Calculated properties

tetragonal Ti2NbSi2 (space group P4/mbm, tetragonal), -1.5% uniaxial strain along [110] by PET-OMat-S (machine-learned potential) => lowest optical phonon at the zone centre (negative if imaginary) 129.5 cm⁻¹
tetragonal Hg2SnGeP4 (space group I-4, tetragonal) by GGA-PBEsol => lowest optical phonon at the zone centre (negative if imaginary) 37.77 cm⁻¹
trigonal InGa3P2Sb2 (space group P3m1, trigonal), +1.5% biaxial strain in the (0001) plane by r²SCAN => lowest optical phonon at the zone centre (negative if imaginary) 40.24 cm⁻¹
tetragonal TaPt8 (space group I4/mmm, tetragonal), +0.8% uniaxial strain along [100] by EAM (force field) => lowest optical phonon at the zone centre (negative if imaginary) 74.29 cm⁻¹
monoclinic Be2Sn2PAs3 (space group C2, monoclinic), -1.5% biaxial strain in the (001) plane by PET-OMAD-S (machine-learned potential) => lowest optical phonon at the zone centre (negative if imaginary) 76.76 cm⁻¹
trigonal B4P3Sb (space group P3m1, trigonal), -0.5% uniaxial strain along [1-100] by BEEF-vdW (remark: doubtful: the smearing may have much effect on the result) => lowest optical phonon at the zone centre (negative if imaginary) 106.1 cm⁻¹
KAlSeTe (space group I212121), on the lattice of AgAlSeTe by r²SCAN => lowest optical phonon at the zone centre (negative if imaginary) -77.73 cm⁻¹, mean electronic relative permittivity 4.834, long-wavelength refractive index (mean over directions) 2.199
orthorhombic TaCuAl (space group Imma, orthorhombic) by HSE => lowest optical phonon at the zone centre (negative if imaginary) 116.8 cm⁻¹
CdI2-type stannic selenide, +4.5% uniaxial strain along [11-20] by PET-OMat-S+D3(BJ) (machine-learned potential) (remark: doubtful: it relaxed to a cell whose proportions differ from the given one's by over 8%) => lowest optical phonon at the zone centre (negative if imaginary) 127.8 cm⁻¹, mean lattice thermal conductivity at 300 K 4.537 W/(m K), lattice thermal conductivity across the c axis at 300 K 6.194 W/(m K), lattice thermal conductivity along the c axis at 300 K 1.222 W/(m K), mean lattice thermal conductivity at 300 K with a single isotope of each element 4.621 W/(m K); vs measured: unstrained SnSe2 (P-3m1): thermal conductivity 0.9 W/(m K) (single crystal, along c, 300 K, laser flash), thermal conductivity 6.9 W/(m K) (single crystal, in the basal plane, 300 K, laser flash)
CrB-type YGe (space group Cmcm, orthorhombic), -1.6% biaxial strain in the (001) plane by r²SCAN => lowest optical phonon at the zone centre (negative if imaginary) 114.3 cm⁻¹
hexagonal LuCuO2 (space group P63/mmc, hexagonal) by GGA-PBEsol => lowest optical phonon at the zone centre (negative if imaginary) 28.20 cm⁻¹, mean electronic relative permittivity 5.245, long-wavelength refractive index (mean over directions) 2.290, birefringence (extraordinary less ordinary index) -0.155
rhombohedral InGa2B2Sb5 (space group R3m, rhombohedral), at 1.5 GPa by SevenNet-0 (machine-learned potential) (remark: doubtful: it relaxed to a cell whose proportions differ from the given one's by over 8%) => lowest optical phonon at the zone centre (negative if imaginary) 18.72 cm⁻¹